Simulation summary

- NiPS3 (C2/m), neutral S vacancy (V_S), S-rich chemical potentials, position 8j, (x, y, z) = (0.25, 0.33, 0.24): r²SCAN+rVV10 formation energy without structural relaxation 1.96 eV, change in total magnetic moment 0.0 μ_B
- GaAlNAs (P2221), -2% biaxial strain in the (010) plane: DFT (r2SCAN) lattice constant a 4.929 angstrom, b-axis lattice constant 5.151 angstrom, cell length c 4.963 angstrom, density ρ 4.892 g/cm3, average nearest-neighbor distance 2.083 angstrom, minimum first-shell coordination distance d_min of Ga 2.075 angstrom
- ZrSc2 (C2/m): DFT (r2SCAN) PDOS(E_F) of scandium 3d orbitals per eV per atom of Sc 0.85, PDOS(E_F) of zirconium 4d orbitals per eV per atom of Zr 0.80
- NSe2O (P-1), P = 1 GPa: HSE06+D3(BJ) calculated energy band gap 1.49 eV
- Ru4MoNb5 (P4/mmm): DFT-LDA (remark: doubtful: it includes the strain energy of another functional's geometry) formation enthalpy -0.13 eV atom⁻¹
- Sc5Si2Se2 (Cmce): DFT (r2SCAN) modulus of rigidity (G) 52.5 GPa, Young's modulus of elasticity 131 GPa, Poisson's ratio (μ) 0.25, density ρ 4.20 g/cm3, K 87.3 GPa, universal anisotropy index A^U 0.38
- Ca2AgZn3Sn4 (P-4m2), 119Sn Mössbauer spectrum: DFT (r2SCAN) mean IS (vs. CaSnO3 or SnO2) 2.03 mm/s
- YB6 (Pm-3m): optB86b-vdW longitudinal sound speed c_l 8.53 km/s, S-wave velocity V_S 4.51 km/s, θ_D 626 K; vs expt.: Debye temperature 706 K (CaB6-type cubic, single crystal, calorimetric, low-temperature specific heat)